DFT (LDA) run on Ag2ZnPbS2Te2 (Fmm2) finished: wavenumber of the lowest-lying optical phonon at the Brillouin zone centre (negative if imaginary) = 35.72 cm-1
DFT-PBEsol run on Pd2PtMg3 (No. 123) finished: wavenumber of the lowest-lying optical phonon at the Brillouin zone centre (negative if imaginary) = 79.27 cm-1, basal-plane resistivity due to electron-phonon scattering at 300 K = 3.378 μΩ-cm, c-axis resistivity due to electron-phonon scattering at 300 K = 2.366 μΩ-cm, λ = 0.118, electron MFP at 300 K = 44.99 nm
DFT-r2SCAN run on SnGeO4 (No. 119) finished: wavenumber of the lowest-lying optical phonon at the Brillouin zone centre (negative if imaginary) = 151.1 cm-1
DFT-PBEsol run on Al2In3P2As3 (No. 160), -0.5% biaxial strain in the (0001) plane finished: wavenumber of the lowest-lying optical phonon at the Brillouin zone centre (negative if imaginary) = 34.28 cm-1
SevenNet-l3i5 (machine-learned potential) run on Ga2HgTe2Se2 (No. 1) finished: wavenumber of the lowest-lying optical phonon at the Brillouin zone centre (negative if imaginary) = 36.16 cm-1
DFT-r2SCAN run on PdKCsCl4 (No. 47), +1.5% biaxial strain in the (001) plane finished: wavenumber of the lowest-lying optical phonon at the Brillouin zone centre (negative if imaginary) = 57.13 cm-1, mean electronic dielectric constant ε∞ = 2.553, long-wavelength refractive index n∞ averaged over polarisation directions = 1.598
DFT-PBEsol run on Ga2Cr5Zr (No. 115) finished: wavenumber of the lowest-lying optical phonon at the Brillouin zone centre (negative if imaginary) = 125.1 cm-1
PBE0-1/3+SOC run on NaCsGe2F6 (No. 6) finished: wavenumber of the lowest-lying optical phonon at the Brillouin zone centre (negative if imaginary) = 37.52 cm-1
DFT-r2SCAN run on Ga2SeTe2 (No. 9) finished: wavenumber of the lowest-lying optical phonon at the Brillouin zone centre (negative if imaginary) = 42.05 cm-1, mean electronic dielectric constant ε∞ = 7.975, long-wavelength refractive index n∞ averaged over polarisation directions = 2.824
GFN1-xTB (tight binding) run on SnSi2Ge3 (No. 8), -2% biaxial strain in the (001) plane finished: wavenumber of the lowest-lying optical phonon at the Brillouin zone centre (negative if imaginary) = 45.74 cm-1
PET-OMat-S (machine-learned potential) run on Heusler ZrNi2In (Fm-3m) finished: wavenumber of the lowest-lying optical phonon at the Brillouin zone centre (negative if imaginary) = 96.87 cm-1
MACE-MPA-0+D3(BJ) (machine-learned potential) run on P2OS2 (No. 36), on the lattice of As2OS2 finished: wavenumber of the lowest-lying optical phonon at the Brillouin zone centre (negative if imaginary) = -29.35 cm-1
DFT-r2SCAN run on AlGa3PAs3 (No. 156) finished: wavenumber of the lowest-lying optical phonon at the Brillouin zone centre (negative if imaginary) = 53.22 cm-1
rev-vdW-DF2 run on gamma-gallium monoselenide finished: wavenumber of the lowest-lying optical phonon at the Brillouin zone centre (negative if imaginary) = 55.59 cm-1, directionally averaged lattice thermal conductivity κL at 300 K = 13.89 W/m·K, 300 K lattice thermal conductivity (LTC) transverse to the c axis = 20.03 W/m·K, c-axis component of the lattice thermal conductivity tensor at 300 K = 1.629 W/m·K, mean κ_lat of the monoisotopic crystal at T = 300 K = 14.47 W/m·K [expt.: GaSe (P-6m2): thermal conductivity 16.2 W/(m K) (single crystal, in the basal plane, 300 K, read from curves of Guseinov & Rasulov 1966), thermal conductivity 2 W/(m K) (single crystal, along c, 300 K, read from curves of Guseinov & Rasulov 1966)]
GAM run on B2NP (Pmc21) finished: wavenumber of the lowest-lying optical phonon at the Brillouin zone centre (negative if imaginary) = 268.7 cm-1
HSE06+D3(BJ) run on In4Se3S (No. 160), -1% uniaxial strain along [11-20] finished: wavenumber of the lowest-lying optical phonon at the Brillouin zone centre (negative if imaginary) = 22.15 cm-1